Fluorine (F)'s electron affinity is 3.40 eV.

The electron affinity of neon (Ne) is not positive, as its atom forms no stable anion.

What is the electron affinity of sodium (Na)? It is 0.55 eV.

The electron affinity of magnesium (Mg) is not positive, as its atom forms no stable anion.

For aluminum (Al), the electron affinity is 0.43 eV.

The electron affinity of the silicon (Si) atom is 1.39 eV.

What is the electron affinity of phosphorus (P)? It is 0.75 eV.

Tables give the electron affinity of sulfur (S) as 2.08 eV.

Chlorine (Cl)'s electron affinity is 3.61 eV.

What is the electron affinity of argon (Ar)? It is zero or negative, since the atom doesn't bind an extra electron.